DFT (r2SCAN) gives Cu2PtSn4 [R-3m] an average volume of platinum atoms by Bader partitioning of 23.4 Å^3, an average volume of copper atoms by Bader partitioning of 14.8 Å^3 and an average volume of tin atoms by Bader partitioning of 22.6 Å^3.

DFT (PBEsol) predicts that alpha-Ga2O3 [R-3c] has a unit-cell edge length a of 5.000 Å, a lattice parameter c of 13.45 Å, a crystallographic density D_x of 6.413 g/cc, an avg. NN distance r_NN of 1.931 Å and an average distance from Ga to its 6 nearest neighbors of 2.004 Å. Experiment gives it a = 4.982, c = 13.433 Å (powder) and a density of 6.44 g/cm³ (α, X-ray density).

DFT (r2SCAN) predicts that Ta4CrMn [P4/mmm] has a g(E_F) of 0.63 per eV per atom.

r2SCAN+rVV10 shifted to the HSE06 gap gives Br10K4ORu2 [I4/mmm] a refractive index n (λ → ∞) of 2.42, a high-frequency dielectric constant of 5.86, a zero-frequency electronic birefringence Δn(0) of 0.962, a birefringence at 589 nm of 4.253, an absorption threshold for vertical transitions at α = 1 μm⁻¹ of 1.65 eV and a theoretical blueshift of the absorption onset from the bandgap of 0.20 eV.

r2SCAN+SOC gives NiPt2Rh [Cmmm] a κ (magnetic hardness) of 4.73, a theoretical (BH)_max of 32 kJ/m³ and a spin-only saturation magnetization μ₀M_s of 0.40 T.

DFT (r2SCAN) gives La2NiSi [Amm2] a bare Drude plasma energy of 2.18 eV, a lowest principal unscreened plasma frequency of 1.87 eV, an energy of the lowest plasmon mode of 12.56 eV, an absorptance averaged over the solar spectrum in the opaque limit of 44 %, a T_lum (film thickness 10 nm) of 22 % and a bandwidth of hyperbolic dispersion of 0.00 eV.

r2SCAN+rVV10 gives C13H16N2O2 [Cc] an electron effective mass m* of 3.70 m_0.

hybrid DFT (HSE06) gives Cd5Ni4Pd2Zn [I4/mmm] (external pressure of 6 GPa) an average DOS within approximately ±0.4 eV of the Fermi level of 0.269 states/eV per atom.